Computed values

According to r2SCAN meta-GGA, YScZrO5 (P-1) has a volume of 12.8 Å³ per atom.
At the r2SCAN+rVV10 level, Ba3Ag2As4 (C2/m) shows a volume of 27.9 Å³ per atom.
At the r2SCAN meta-GGA level, Bi3Mg2Ta3O14 (P1) shows a volume of 13.4 Å³ per atom.
According to r2SCAN meta-GGA, Au2InSb (P-6m2) has a volume of 22.9 Å³ per atom.
At the MACE-MPA-0 (machine-learned potential) level, CaCdSe2 (P4/mmm) shows a volume of 25.5 Å³ per atom.
At the r2SCAN meta-GGA level, YSc5AlN7 (R3m) shows a volume of 11.4 Å³ per atom.
According to r2SCAN meta-GGA, Ba8PtAs2 (C2/m) has a volume of 48.6 Å³ per atom.
At the r2SCAN meta-GGA level, K2InH5 (P4/mmm) shows a volume of 17.5 Å³ per atom.
At the r2SCAN+U level, Mg2NiTa2O8 (C2/c) shows a volume of 10.9 Å³ per atom.
At the SevenNet-0 (machine-learned potential) level, zincblende vanadium(II) sulfide shows a volume of 18.6 Å³ per atom. Experimentally, VS (P63/mmc) has a volume of 14.21 Å³/atom (diffraction).
At the r2SCAN meta-GGA level, CsAsS3 (Immm) shows a volume of 32.5 Å³ per atom.
At the r2SCAN+D3(BJ) level, KTiS2 (R3m) shows a volume of 20.1 Å³ per atom.
At the RPBE level, orthorhombic YTiO3 shows a volume of 12.0 Å³ per atom. Experimentally, it has a volume of 11.55 Å³/atom (293 K, diffraction).
At the r2SCAN meta-GGA level, CaMgGe (P-62m) (+1.6% [0001] uniaxial strain) shows a volume of 23.2 Å³ per atom.
At the DFT-LDA level, TiW2Ir (P4_2/mmc) shows a volume of 15.0 Å³ per atom.
According to DFT-LDA, TiTa3N4 (P-6m2) has a volume of 10.2 Å³ per atom.
According to SevenNet-l3i5 (machine-learned potential), ferroelectric lithium metatantalate has a volume of 10.9 Å³ per atom. Experiment gives it a volume of 10.57 Å³/atom (293 K, diffraction).
At the r2SCAN meta-GGA level, Sr3Pt4Si2 (C2/m) shows a volume of 22.6 Å³ per atom.
At the r2SCAN meta-GGA level, KAu(SO4)2 (P-1) shows a volume of 14.1 Å³ per atom. When KAu(SO4)2 (C2/c) is measured, the volume is 13.87 Å³/atom (diffraction).
At the GGA-PBEsol level, Al2Ti2O7 (C2/c) (+1.5% [001] uniaxial strain) shows a volume of 12.0 Å³ per atom.
At the r2SCAN meta-GGA level, MoCrP2 (Imm2) shows a volume of 13.8 Å³ per atom.
According to PBEsol+D3(BJ), GeO2 (germanium(IV) oxide) (Ama2) has a volume of 15.8 Å³ per atom. Measurements on GeO2 (P42/mnm) find a volume of 9.26 Å³/atom (diffraction).
According to r2SCAN meta-GGA, Nb2Mo (I4/mmm) has a volume of 17.1 Å³ per atom.
According to r2SCAN meta-GGA, Ca2ZnNi2 (Immm) (+1.6% equibiaxial strain in (100)) has a volume of 19.2 Å³ per atom.
According to r2SCAN+U, CoTaO4 (P2/c) has a volume of 10.0 Å³ per atom.
According to r2SCAN meta-GGA, VMn4Ga3 (P4/mmm) has a volume of 14.2 Å³ per atom.
At the r2SCAN meta-GGA level, Ti2NiIr2CuGa2 (P-4m2) shows a volume of 13.8 Å³ per atom.
At the CHGNet 0.3.0+D3(BJ) (machine-learned potential) level, cubic CaSiO3 perovskite (Pm-3m) (at 3 GPa) shows a volume of 9.0 Å³ per atom. Experimentally, CaSiO3 (P-1) at ambient pressure has a volume of 13.26 Å³/atom (diffraction).
According to r2SCAN+U, MgTi2O5 (magnesium dititanate) (C2/c) has a volume of 10.6 Å³ per atom. In experiments on MgTi2O5 (Cmcm), the volume is 11.37 Å³/atom (diffraction).
At the HSE06 hybrid DFT level, K3Tl(TeO3)2 (P-3) shows a volume of 21.2 Å³ per atom.
At the r2SCAN meta-GGA level, AuAg6 (R-3m) (at 10 GPa) shows a volume of 16.2 Å³ per atom.
According to r2SCAN+D3(BJ), NbSn2S6 (C2/m) has a volume of 22.2 Å³ per atom.